First-principles data

DFT (r2SCAN) gives Co$_2$N (space group Pnnm, No. 58) a phonon contribution to the entropy (T = 50 K) of 3.9 J/(mol K), a phonon contribution to the entropy (T = 100 K) of 17.4 J/(mol K), a phonon contribution to the entropy (T = 200 K) of 45.9 J/(mol K), a phonon contribution to the entropy (T = 298 K) of 68.7 J/(mol K), a phonon contribution to the entropy (T = 600 K) of 115.5 J/(mol K) and a phonon contribution to the entropy (T = 1000 K) of 152.7 J/(mol K).
DFT (r2SCAN) gives NbRhGe (space group F$\bar{4}$3m, No. 216) a phonon contribution to the entropy (T = 50 K) of 4.8 J/(mol K), a phonon contribution to the entropy (T = 100 K) of 23.1 J/(mol K), a phonon contribution to the entropy (T = 200 K) of 60.3 J/(mol K), a phonon contribution to the entropy (T = 298 K) of 87.0 J/(mol K), a phonon contribution to the entropy (T = 600 K) of 137.4 J/(mol K) and a phonon contribution to the entropy (T = 1000 K) of 175.2 J/(mol K).
DFT (r2SCAN) predicts that palmierite (K$_2$Pb(SO$_4$)$_2$) has a phonon contribution to the entropy (T = 50 K) of 44 J/(mol K), a phonon contribution to the entropy (T = 100 K) of 117 J/(mol K), a phonon contribution to the entropy (T = 200 K) of 230 J/(mol K), a phonon contribution to the entropy (T = 298 K) of 313 J/(mol K), a phonon contribution to the entropy (T = 600 K) of 494 J/(mol K) and a phonon contribution to the entropy (T = 1000 K) of 646 J/(mol K).
r²SCAN+rVV10 predicts that C$_4$H$_8$BNaO$_4$ (space group C2/c, No. 15) has a phonon contribution to the entropy (T = 50 K) of 23 J/(mol K), a phonon contribution to the entropy (T = 100 K) of 65 J/(mol K), a phonon contribution to the entropy (T = 200 K) of 135 J/(mol K), a phonon contribution to the entropy (T = 298 K) of 193 J/(mol K), a phonon contribution to the entropy (T = 600 K) of 347 J/(mol K) and a phonon contribution to the entropy (T = 1000 K) of 508 J/(mol K).
DFT (r2SCAN) predicts that PbB$_5$O$_7$F$_3$ (space group Cmc2$_1$, No. 36) has a phonon contribution to the entropy (T = 50 K) of 27 J/(mol K), a phonon contribution to the entropy (T = 100 K) of 74 J/(mol K), a phonon contribution to the entropy (T = 200 K) of 160 J/(mol K), a phonon contribution to the entropy (T = 298 K) of 237 J/(mol K), a phonon contribution to the entropy (T = 600 K) of 429 J/(mol K) and a phonon contribution to the entropy (T = 1000 K) of 606 J/(mol K).
DFT (r2SCAN) predicts that GeSi$_3$O$_8$ (space group P3$_2$21, No. 154) has a phonon contribution to the entropy (T = 50 K) of 12 J/(mol K), a phonon contribution to the entropy (T = 100 K) of 44 J/(mol K), a phonon contribution to the entropy (T = 200 K) of 115 J/(mol K), a phonon contribution to the entropy (T = 298 K) of 180 J/(mol K), a phonon contribution to the entropy (T = 600 K) of 334 J/(mol K) and a phonon contribution to the entropy (T = 1000 K) of 470 J/(mol K).
DFT (r2SCAN) gives CuGaSiSe$_4$ (space group I$\bar{4}$, No. 82) a phonon contribution to the entropy (T = 50 K) of 30.8 J/(mol K), a phonon contribution to the entropy (T = 100 K) of 86.8 J/(mol K), a phonon contribution to the entropy (T = 200 K) of 176.4 J/(mol K), a phonon contribution to the entropy (T = 298 K) of 238.7 J/(mol K), a phonon contribution to the entropy (T = 600 K) of 354.9 J/(mol K) and a phonon contribution to the entropy (T = 1000 K) of 443.1 J/(mol K).
DFT (r2SCAN) predicts that orthorhombic Y$_2$TiO$_5$ (space group Pnma, No. 62) has a phonon contribution to the entropy (T = 50 K) of 6.4 J/(mol K), a phonon contribution to the entropy (T = 100 K) of 30.4 J/(mol K), a phonon contribution to the entropy (T = 200 K) of 92.8 J/(mol K), a phonon contribution to the entropy (T = 298 K) of 148.0 J/(mol K), a phonon contribution to the entropy (T = 600 K) of 268.0 J/(mol K) and a phonon contribution to the entropy (T = 1000 K) of 364.8 J/(mol K).
DFT (r2SCAN) predicts that Ba$_2$Ru$_3$O$_{10}$ (space group C2/m, No. 12) has a phonon contribution to the entropy (T = 50 K) of 27 J/(mol K), a phonon contribution to the entropy (T = 100 K) of 90 J/(mol K), a phonon contribution to the entropy (T = 200 K) of 216 J/(mol K), a phonon contribution to the entropy (T = 298 K) of 321 J/(mol K), a phonon contribution to the entropy (T = 600 K) of 548 J/(mol K) and a phonon contribution to the entropy (T = 1000 K) of 730 J/(mol K).
DFT (r2SCAN) gives YBO$_2$Te (space group Cmc2$_1$, No. 36) a phonon contribution to the entropy (T = 50 K) of 14.5 J/(mol K), a phonon contribution to the entropy (T = 100 K) of 43.0 J/(mol K), a phonon contribution to the entropy (T = 200 K) of 88.5 J/(mol K), a phonon contribution to the entropy (T = 298 K) of 121.0 J/(mol K), a phonon contribution to the entropy (T = 600 K) of 190.0 J/(mol K) and a phonon contribution to the entropy (T = 1000 K) of 247.5 J/(mol K).
DFT (r2SCAN) gives Ba$_4$LuRe$_2$O$_{12}$ (space group R$\bar{3}$m, No. 166) a phonon contribution to the entropy (T = 50 K) of 49 J/(mol K), a phonon contribution to the entropy (T = 100 K) of 158 J/(mol K), a phonon contribution to the entropy (T = 200 K) of 344 J/(mol K), a phonon contribution to the entropy (T = 298 K) of 486 J/(mol K), a phonon contribution to the entropy (T = 600 K) of 783 J/(mol K) and a phonon contribution to the entropy (T = 1000 K) of 1016 J/(mol K).
DFT (r2SCAN) predicts that Ba$_3$Y$_2$Cu$_2$PtO$_{10}$ (space group C2/m, No. 12) has a phonon contribution to the entropy (T = 50 K) of 36 J/(mol K), a phonon contribution to the entropy (T = 100 K) of 124 J/(mol K), a phonon contribution to the entropy (T = 200 K) of 297 J/(mol K), a phonon contribution to the entropy (T = 298 K) of 434 J/(mol K), a phonon contribution to the entropy (T = 600 K) of 716 J/(mol K) and a phonon contribution to the entropy (T = 1000 K) of 940 J/(mol K).
r²SCAN+rVV10 gives BiTe (space group P$\bar{3}$m1, No. 164) a phonon contribution to the entropy (T = 50 K) of 23.6 J/(mol K), a phonon contribution to the entropy (T = 100 K) of 50.6 J/(mol K), a phonon contribution to the entropy (T = 200 K) of 83.0 J/(mol K), a phonon contribution to the entropy (T = 298 K) of 102.6 J/(mol K), a phonon contribution to the entropy (T = 600 K) of 137.2 J/(mol K) and a phonon contribution to the entropy (T = 1000 K) of 162.6 J/(mol K). Experimentally, BiTe (P-3m1) has a standard entropy of 106.7 J/(mol K) (powder, 298 K, EMF of concentration cells).
r²SCAN+rVV10 predicts that BaSr$_2$Te$_3$ (space group P$\bar{3}$m1, No. 164) has a phonon contribution to the entropy (T = 50 K) of 51.0 J/(mol K), a phonon contribution to the entropy (T = 100 K) of 127.2 J/(mol K), a phonon contribution to the entropy (T = 200 K) of 222.6 J/(mol K), a phonon contribution to the entropy (T = 298 K) of 280.2 J/(mol K), a phonon contribution to the entropy (T = 600 K) of 384.0 J/(mol K) and a phonon contribution to the entropy (T = 1000 K) of 460.2 J/(mol K).
DFT (r2SCAN) gives X2-Sc$_2$SiO$_5$ a phonon contribution to the entropy (T = 50 K) of 4.8 J/(mol K), a phonon contribution to the entropy (T = 100 K) of 24.0 J/(mol K), a phonon contribution to the entropy (T = 200 K) of 76.8 J/(mol K), a phonon contribution to the entropy (T = 298 K) of 125.6 J/(mol K), a phonon contribution to the entropy (T = 600 K) of 237.6 J/(mol K) and a phonon contribution to the entropy (T = 1000 K) of 332.0 J/(mol K).
r²SCAN+rVV10 gives BiInTe (space group Pnma, No. 62) a phonon contribution to the entropy (T = 50 K) of 33.3 J/(mol K), a phonon contribution to the entropy (T = 100 K) of 70.8 J/(mol K), a phonon contribution to the entropy (T = 200 K) of 117.9 J/(mol K), a phonon contribution to the entropy (T = 298 K) of 146.7 J/(mol K), a phonon contribution to the entropy (T = 600 K) of 198.3 J/(mol K) and a phonon contribution to the entropy (T = 1000 K) of 236.4 J/(mol K).